At the r²SCAN level, YSc(BO3)2 (R-3, rhombohedral) shows a volume per atom of 11 Å³/atom.
At the r²SCAN+rVV10 level, La6AuS5 (C2/m, monoclinic) shows a volume per atom of 26 Å³/atom.
According to WC, Rb2ScGaBr6 (R-3, rhombohedral) has a volume per atom of 33 Å³/atom.
At the HSE level, TiPdNiSn (F-43m) shows a volume per atom of 15 Å³/atom.
At the r²SCAN+rVV10 level, Th(SO4)2·9H2O (P21/m, monoclinic) shows a volume per atom of 9 Å³/atom. In the lab, it shows a volume of 9.27 Å³/atom (298 K, diffraction).
According to GGA-PBEsol, Nb4PdAg (Cmmm, orthorhombic) has a volume per atom of 17 Å³/atom.
At the DFT-LDA level, YCu2Ga (Fm-3m, cubic) shows a volume per atom of 15 Å³/atom.
At the r²SCAN level, La3CoGa10 (Pmmm, orthorhombic) shows a volume per atom of 20 Å³/atom.
According to PET-MAD-S 1.6 (machine-learned potential), Cd4Mg3S6Se (R3m, rhombohedral) has a volume per atom of 25 Å³/atom.
At the AM05 level, Rb4AuCl3 (Pm-3m) shows a volume per atom of 39 Å³/atom.
At the WC level, Nb2Pd (P4/nmm, tetragonal) shows a volume per atom of 17 Å³/atom.
According to r²SCAN+U+rVV10, Zn2CoCl6 (C2/c, monoclinic) has a volume per atom of 25 Å³/atom.
According to r²SCAN, KAcCuO3 (C2/m, monoclinic) has a volume per atom of 16 Å³/atom.
At the r²SCAN level, HfCo3Si2 (C2/m, monoclinic) shows a volume per atom of 13 Å³/atom.
At the GGA-PBEsol level, Ga5Al3NSb7 (Pmm2, orthorhombic) shows a volume per atom of 26 Å³/atom.
According to DFT-LDA, α-B (R-3m, rhombohedral) has a volume per atom of 7 Å³/atom. When it is measured, the volume is 7.32 Å³/atom (diffraction).
At the r²SCANh level, Mg4TiN4 (P-1) shows a volume per atom of 12 Å³/atom.
According to r²SCAN+D3, Y5Si3 (P63/mcm) has a volume per atom of 24 Å³/atom.
According to DFT-LDA, NaCaBN2 (I-4m2, tetragonal) has a volume per atom of 17 Å³/atom.
At the r²SCAN level, Mn4Pt15Ga (P4/mmm, tetragonal) shows a volume per atom of 15 Å³/atom.
According to HSE, K2O8IBr (I-4m2) has a volume per atom of 19 Å³/atom.
According to r²SCAN, VWMo (C2/m) has a volume per atom of 15 Å³/atom.
According to GGA-PBEsol, Be2BO3H (R-3c, rhombohedral) has a volume per atom of 10 Å³/atom.
At the r²SCAN level, Co5Ni2Rh2 (P-1, triclinic) shows a volume per atom of 12 Å³/atom.
At the r²SCAN level, Ag2Cr3TaS8 (P2221, orthorhombic) shows a volume per atom of 19 Å³/atom.
According to r²SCAN, TaVMo6 (Cmmm) has a volume per atom of 16 Å³/atom.
At the GGA-PBEsol level, La4Zn2Al (R-3m, rhombohedral) shows a volume per atom of 27 Å³/atom.
According to r²SCAN+D3(BJ)-ATM, KNaTl2O2 (Cm) has a volume per atom of 21 Å³/atom.
At the r²SCAN level, Ca3RhBi3 (P-6m2) shows a volume per atom of 29 Å³/atom.
At the HSEsol level, Ag2In (Cm) shows a volume per atom of 19 Å³/atom.
According to DFT-LDA, Ca2SSe (P4/mmm) has a volume per atom of 23 Å³/atom.
According to r²SCAN, Mg6Rh5Ga (Immm) has a volume per atom of 15 Å³/atom.